In experiments on RbBr (Fm-3m), the refractive index is 1.553 (powder, at 589 nm, grain immersion in white light). In experiments on RbBr (NaCl type, Fm-3m), the electronic permittivity is 2.34. Within r²SCAN and r²SCAN+rVV10, CsCl-type RbBr is found to have an electronic contribution to the dielectric constant of 2.79, a lattice contribution to the static dielectric constant of 3.50, a n of 1.67, a n_max − n_min of 0.000, a sub-bandgap reflectance of 0.063 and an electronic polarizability of 6.04 Å³ per formula unit.
PbZrF6 in Cmme, No. 67 was studied in r2SCAN (remark: has imaginary modes), where its highest polar LO phonon frequency equals 596 cm^-1.